Simulation summary

[r²SCAN+U ΔSCF, scaled to measurement] Rb6BaCa4Zr3O14 [C2/m]: estimated lowest 4f→5d absorption energy of Ce³⁺ = 1.96 eV
[r²SCAN+U and HSE06] perovskite neodymium chromite: ε_s = 17
[r²SCAN] Dy₃Cu₄Si₄ [Immm]: resistivity–mean free path product along the worst axis = 49.0 ×10⁻¹⁶ Ω m²
[r²SCAN] K4CrO4(NO3)2 [P21/c]: E_form = -1.5 eV/atom
[r²SCAN with spin–orbit coupling] SiAs₂Te₄ [R3̄m], electron transport (remark: The undoped crystal's own electrons and holes change the coefficient by 10 μV/K or more up to 10²⁰ per cm³ at 300 K, up to 10²⁰ at 600 K and up to 10²¹ at 900 K, and the second set's often at heavier doping and lower temperature too. Those values hang on the overlap, and on giving electrons and holes the same relaxation time. r2SCAN can close a real gap. HSE06 gives these bands a gap of 0.02 eV): thermoelectric power at 300 K and a carrier density of 1e+20 cm⁻³ = -72 uV/K, thermoelectric power at 300 K and a carrier density of 1e+21 cm⁻³ = -62 uV/K
[HSE06] Eu₃As₂S₈(101̄1) surface [R3̄c], outermost layer S, subsurface As, from the bulk band edges: surface ionization energy = 5.6 eV
[r²SCAN] ZrTi₂O₆ [Cm]: square root of the a-axis mean-square displacement of O at 298 K = 0.081 Å, u_rms(O) along b at 298 K = 0.090 Å, u_rms of O along c at 298 K = 0.083 Å
[r²SCAN] Sc₂TiO₅ [Cmc2₁]: hole polaron binding energy (Fröhlich model) = 264 meV, Fröhlich binding energy for electrons = 390 meV
[vdW-DF-cx] 3R-molybdenum disulfide, P = 2 GPa: V/N = 17 Å³ per atom; vs experimental value: MoS2 (R3m) at ambient pressure: volume 17.68 Å³/atom (diffraction)
[r²SCAN] Ra₂PoF₈ [Imm2]: E(VB) − E(VB−1) = 0.51 eV
[r²SCAN+rVV10] Ag₂S₃ [Fdd2]: E above hull = 113 meV atom⁻¹, energy of cohesion = 3.10 eV/atom, crystallographic density D_x = 4.64 g cm⁻³
[PBEsol] NiAlPSe [R3m]: B_0 = 88 GPa
[HSE12s] C14 CeOs2 [P63/mmc]: electronic DOS in a window of about ±0.4 eV centered on the Fermi energy = 0.769 states/eV per atom
[r²SCAN+rVV10] film of t-ZrO₂ (100) on matlockite-type CaHBr (001): ideal work of separation (W_sep) = 0.317 J/m2, minimum atom–atom distance between film and substrate = 3.21 Å, interfacial dipole energy = 0.228 eV
[r²SCAN] PuCoSn [P6̄2m]: Fermi-level density of states g(E_F) in the presence of SOC = 0.85 per eV per atom
[r²SCAN+D3(BJ)] BaZrSi₂O₇ [C2], cell parameters taken from SrZrSi₂O₇: lowest Γ-point phonon frequency excluding acoustic modes (imaginary reported as negative) = -36.27 cm-1, ε_∞ (isotropic average) = 3.336, long-wavelength index of refraction (isotropic average) = 1.827